Formula & Symmetry & System & Theory & Remark & Cell volume per atom [A^3/atom] & lab value \\
\hline
ordered W0.875Mo0.125Se2 & No. 187 & - & r2SCAN+rVV10 & - & 20.7 & - \\
indium(II) telluride (InTe) & No. 8 & - & vdW-DF-C09 & - & 35.4 & InTe (Fm-3m): volume = 29.22 Å³/atom (diffraction) \\
MnFePtCo & No. 44 & -1.2% strain applied along the [100] axis & HSE12s & doubtful: it relaxed to a cell whose proportions differ from the given one's by over 8% & 14.7 & - \\
Na2Pb3USe6 & No. 12 & - & r2SCAN+rVV10 & - & 27.5 & - \\
Mo2AlNi & No. 65 & - & PBEsol & - & 13.8 & - \\
Co0.5Ru0.5Ga & No. 221 & configurationally random alloy & r2SCAN & - & 12.7 & - \\
BaO & P63mc & - & r2SCAN & - & 24.4 & - \\
TiMo5Ir2 & No. 115 & +4.5% strain applied along the [100] axis & MACE-MPA-0 (machine-learned potential) & - & 15.5 & - \\
Cs2CeZnO4 & No. 82 & - & r2SCAN & - & 21.1 & - \\
Sr3Ag2Zn2P4 & No. 164 & - & r2SCAN & - & 22.3 & - \\
Ba2ZnSe3 & No. 62 & NM calculation & r2SCAN & - & 30.2 & - \\
AlN & R-3c & - & r2SCAN & - & 15.9 & AlN (P63mc): volume = 10.43 Å³/atom (diffraction) \\
YCrF5 & P21/c & - & r2SCAN+U & - & 17.1 & - \\
YGeSi & Cmcm & - & rev-vdW-DF2 & - & 20.6 & - \\
Fr2HgI4 & No. 11 & - & r2SCAN+rVV10 & - & 48.5 & - \\
Ti6Ga2Se & No. 225 & - & TM & - & 17.4 & - \\
Hg3ZnSe2Te2 & No. 156 & - & r2SCAN & - & 30.8 & - \\
LaGa2Al2 & No. 129 & - & r2SCAN & - & 20.6 & - \\
Eu3Hf3Sb4 & No. 51 & - & r2SCAN & - & 31.8 & - \\
SrPdPO6 & P312 & - & BLYP & - & 13.2 & - \\
NbPtCu4 & F-43m & +1.6% biaxial strain in the (110) plane & r2SCAN & - & 13.1 & - \\
RbRa2Fe2F9 & P1 & - & r2SCAN+U & - & 15.7 & - \\
orthorhombic SiP & Cmc21 & - & r2SCAN+D3(BJ) & - & 20.5 & volume = 20.64 Å³/atom (293 K, diffraction) \\
ScPd2Si & No. 63 & - & r2SCAN & - & 15.9 & - \\
Cu12As4S13 & No. 217 & - & r2SCAN+rVV10 & - & 17.7 & volume = 18.24 Å³/atom (diffraction) \\
CrPd6Au3 & P21/m & - & r2SCAN & - & 15.7 & - \\
Au3PSe4 & No. 121 & - & optPBE-vdW & - & 25.9 & - \\
MoAlB4 & No. 191 & - & r2SCAN & - & 8.6 & - \\
C23H14N2 & P21 & - & r2SCAN+rVV10 & - & 9.3 & - \\
TiNiPd2 & No. 123 & at p = 3 GPa & optB86b-vdW & - & 13.5 & - \\
Ta5Co & No. 12 & - & r2SCAN & - & 16.9 & - \\
BaCaY4O8 & No. 216 & - & r2SCAN & - & 16.8 & - \\